Simulation summary

AlLa<sub>12</sub>Ge<sub>5</sub> (space group Immm) by r2SCAN => energy above hull 84 meV/atom, cohesive energy 4.51 eV/atom, states at Fermi level 0.73 per eV per atom, unenhanced Sommerfeld coefficient 31.0 mJ/(mol K²), density 6.15 g/cm³
In<sub>5</sub>Mn<sub>2</sub>Hf<sub>4</sub> (space group P2/m) by r2SCAN => energy above hull 30 meV/atom, cohesive energy 4.20 eV/atom, states at Fermi level 0.48 per eV per atom, unenhanced Sommerfeld coefficient 12.3 mJ/(mol K²), density 10.24 g/cm³, formation energy with spin-orbit coupling -0.211 eV/atom
LaNiSi (space group I41md) by PBEsol+DMFT => electronic heat capacity coefficient γ 6.492 mJ/(mol K²) [measured: Sommerfeld coefficient 8.88 mJ/(mol K²) (from the normal-state heat capacity, on a polycrystal)]
Al<sub>8</sub>Cu<sub>4</sub>YSi (space group I4/mmm) by r2SCAN => energy above hull 0.0 meV/atom, cohesive energy 4.14 eV/atom, states at Fermi level 0.22 per eV per atom, unenhanced Sommerfeld coefficient 7.4 mJ/(mol K²), density 4.30 g/cm³
Nb4GaC2P (space group P-6m2), at 4.5 GPa by PBEsol+DMFT => electronic heat capacity coefficient γ 7.552 mJ/(mol K²)
Rh<sub>3</sub>La<sub>4</sub>Ge (space group Pmm2) by r2SCAN => energy above hull 64 meV/atom, cohesive energy 5.30 eV/atom, states at Fermi level 0.54 per eV per atom, unenhanced Sommerfeld coefficient 10.16 mJ/(mol K²), density 7.93 g/cm³
Zr<sub>8</sub>Sc<sub>3</sub> (space group C2/m) by r2SCAN => energy above hull 77 meV/atom, cohesive energy 5.18 eV/atom, states at Fermi level 1.51 per eV per atom, unenhanced Sommerfeld coefficient 39.0 mJ/(mol K²), density 5.56 g/cm³
Ti4Cr2In3C3 (space group C2/c) by r2SCAN => energy above hull 97 meV/atom, cohesive energy 5.16 eV/atom, states at Fermi level 0.40 per eV per atom, unenhanced Sommerfeld coefficient 11.3 mJ/(mol K²), density 6.50 g/cm³
CdHg<sub>2</sub>TeSe<sub>2</sub> (space group Cmc2<sub>1</sub>) by r2SCAN+rVV10 => isochoric heat capacity (50 K) 80.4 J/(mol K), isochoric heat capacity (100 K) 121.2 J/(mol K), isochoric heat capacity (200 K) 141.0 J/(mol K), isochoric heat capacity (298 K) 145.8 J/(mol K), isochoric heat capacity (600 K) 148.8 J/(mol K), isochoric heat capacity (1000 K) 149.4 J/(mol K)
Cd2B2O5 (space group P-1) by r2SCAN => isochoric heat capacity (50 K) 33.3 J/(mol K), isochoric heat capacity (100 K) 72.9 J/(mol K), isochoric heat capacity (200 K) 119.7 J/(mol K), isochoric heat capacity (298 K) 147.6 J/(mol K), isochoric heat capacity (600 K) 190.8 J/(mol K), isochoric heat capacity (1000 K) 209.7 J/(mol K)
AmAuRaSe<sub>3</sub> (space group Cmcm) by r2SCAN+rVV10 => energy above hull 0.0 meV/atom, cohesive energy 4.27 eV/atom, states at Fermi level 0.57 per eV per atom, unenhanced Sommerfeld coefficient 8.10 mJ/(mol K²), density 8.95 g/cm³, formation energy with spin-orbit coupling -1.573 eV/atom
Au<sub>4</sub>HfY (space group P4/mmm) by r2SCAN => energy above hull 3 meV/atom, cohesive energy 4.78 eV/atom, states at Fermi level 0.25 per eV per atom, unenhanced Sommerfeld coefficient 3.54 mJ/(mol K²), density 14.99 g/cm³, formation energy with spin-orbit coupling -0.779 eV/atom